When Na$_3$BiO$_4$ in #13 (atoms: as cut, against: water) is calculated with G0W0@r2SCAN, the quasi-particle gap from single-shot GW is 3.31 eV. In experiments on it, the band gap is 2.61 eV (monoclinic, powder). When Ta$_3$InC in #63 is calculated with DFT-PBEsol, the B$_0$ is 194 GPa. We ran PET-OMat-S (machine-learned potential) on Cd$_4$SO$_3$ in #215 and found that its atomic volume is 19 Å^3/atom. When Ti$_4$Co$_5$Zn in #123 is calculated with DFT-r2SCAN (remark: metallic, and in good metals electrons carry most of the heat), the B/G is 1.72, the compressional wave velocity is 6.29 km/s, the S-wave velocity V$_S$ is 3.60 km/s, the average sound speed v$_{avg}$ is 4.00 km/s, the T$_{Debye}$ is 506 K and the κ$_L$,min is 1.4 W/m-K. We ran r2SCAN shifted to the HSE06 gap + spin-orbit coupling on Cs$_2$RbTlF$_4$ in #10 and found that its threshold energy for direct absorption of 1 per micrometer is 5.21 eV, its computed blueshift of the absorption onset from the bandgap is 0.15 eV, its threshold energy for direct absorption of 10 per micrometer is 5.37 eV, its coefficient of direct absorption for 589 nm light is 0.00 per μm and its ideal PCE at 0.5 μm absorber thickness (direct transitions only) is 0.0 %. When PbIr$_4$S$_8$ in #5 is calculated with r2SCAN shifted to the HSE06 gap, the n (λ = 589 nm, E at 10° to c) is 3.94, the refractive index along the b axis at 589 nm is 4.33 and the index of refraction at 589 nm approximately perpendicular to the bc-plane is 4.77. We ran r2SCAN+rVV10 on ZrCl (zirconium monochloride) in #164 and found that its L* value is 75, its color coordinate a* is -10, its CIE 1976 b* coordinate is 16 and its C*$_{ab}$ is 19. When LaFeSi2 in Cmcm is calculated with rVV10, the computed bandgap is 0.0 eV. When Mg$_4$NiCu in #180 is calculated with DFT-r2SCAN, the worst-axis resistivity scaling figure of merit ρ$_0$ × λ is 17.3 ×10⁻¹⁶ Ω m². When K$_2$NaYBr$_6$ in #14 is calculated with r2SCAN+rVV10 shifted to the HSE06 gap, the threshold energy for direct absorption of 1 per micrometer is 5.80 eV, the computed blueshift of the absorption onset from the bandgap is 0.04 eV, the threshold energy for direct absorption of 10 per micrometer is 5.88 eV, the coefficient of direct absorption for 589 nm light is 0.00 per μm and the ideal PCE at 0.5 μm absorber thickness (direct transitions only) is 0.0 %. We ran r2SCAN+rVV10 on BiPtS$_3$ in #143 and found that its atomic volume is 22 Å^3/atom. We ran DFT-r2SCAN on the (100) surface of Zr3Zn in Pm-3n (ending in half a plane of Zr over Zr2Zn) and found that its surface energy per unit area is 1.8 J/m^2. When Tm on Li's site in Li2TaNbO6 in R3 (site 3a at 0 0 0) is calculated with r2SCAN with HSE06 band edges (remark: further charges may be stable), the E$_{ZPL}$ (hole capture, initial charge +1) is 4.29 eV, the lattice relaxation energy for hole capture by the +1 charge state is 0.85 eV, the ⟨ħω⟩ (h⁺ capture, initial q = +1) is 91 meV, the HR factor S, lower limit (h⁺ capture, charge state +1) is 9.3, the ΔE$_b$ (classical, nonradiative hole capture, q = +1) is 3.49 eV and the luminescence peak if a centre of charge +1 captures a hole radiatively is 3.44 eV. When Ba2EuNbO6 in C2/c is calculated with DFT-r2SCAN, the CBM effective mass is 9.10 m_0. When Cs$_6$OBr$_4$ in #167 is calculated with DFT-r2SCAN, the r2SCAN E$_g$ w/o SOC is 2.43 eV. We ran DFT-r2SCAN on CaLaPt$_2$As$_2$ in #164 and found that its V$_{zz}$ at the Ca nucleus is -0.50 ×10²¹ V/m², its η$_Q$(Ca) is 0.00, its magnitude of the Ca quadrupole coupling constant is 0.491 MHz, its highest nuclear quadrupole resonance frequency of calcium is 0.105 MHz, its V$_{zz}$ at the La nucleus is -1.38 ×10²¹ V/m² and its η$_Q$(La) is 0.00. We ran DFT-r2SCAN on Ca$_2$Co$_2$Ir$_3$B$_4$ in #69 and found that its ΔH$_f$ is -0.5 eV per atom. When Zr$_5$MoZn$_4$ in #123 is calculated with DFT-r2SCAN, the shear modulus is 46.4 GPa, the Young's modulus is 123 GPa, the Poisson ratio is 0.33, the D$_{calc}$ is 7.29 g/cm3, the inverse volume compressibility is 117 GPa and the universal elastic anisotropy index is 0.41. We ran DFT-r2SCAN on Eu2BN2I in R-3m and found that its saturation magnetization is 1.22 T. We ran DFT-r2SCAN on Ca2CuAuN in P21/m and found that its L* value is 68, its color coordinate a* is -3, its CIE 1976 b* coordinate is -3 and its C*$_{ab}$ is 4. We ran DFT-r2SCAN on Mg4NiRh in P4/mmm and found that its plasma energy is 4.93 eV, its Fermi velocity v$_F$ (rms) is 6.67 ×10⁵ m/s, its bulk resistivity × electron mean free path is 15.0 ×10⁻¹⁶ Ω m², its lowest plasma frequency ω$_p$ is 4.72 eV, its ω$_p$,max is 5.34 eV and its figure of merit ρλ along the optimal transport axis is 15.0 ×10⁻¹⁶ Ω m². When P63/mmc MoTe2(0001) on P6322 CaTa4O11(11-20) is calculated with r2SCAN+rVV10, the interfacial work of separation is 0.33 J/m^2, the minimum distance across the interface d$_{min}$ is 3.01 Å and the interface dipole barrier is -1.62 eV. When wurtzite beryllia is calculated with DFT-r2SCAN, the B/G is 1.35, the compressional wave velocity is 12.2 km/s, the S-wave velocity V$_S$ is 7.42 km/s, the average sound speed v$_{avg}$ is 8.20 km/s, the T$_{Debye}$ is 1285 K and the κ$_L$,min is 4.2 W/m-K. Experiment gives it a longitudinal speed of sound of 12.05 km/s (bromellite, polycrystal, 298 K, ultrasonic interferometry), a transverse speed of sound of 7.41 km/s (298 K) and a Debye temperature of 1260 K (hexagonal). We ran r2SCAN+rVV10 on AgCd$_2$GaSe$_4$ in #121 and found that its 4d orbital population per Ag atom (occupied states) is 9.9, its mean energy of the filled silver 4d states measured from the valence band edge is -2.99 eV, its 4d orbital population per Cd atom (occupied states) is 10, its mean energy of the filled cadmium 4d states measured from the valence band edge is -8.20 eV, its 4s orbital population per Ga atom (occupied states) is 1.0 and its mean energy of the filled gallium 4s states measured from the valence band edge is -7.63 eV. We ran r2SCAN+U+rVV10 on CrCl3·6H2O in C2/c and found that its hole effective mass along the c axis is 6.8 m_0, its effective hole mass parallel to b is 15 m_0 and its effective hole mass m$_h$ along the reciprocal axis a* is 22 m_0.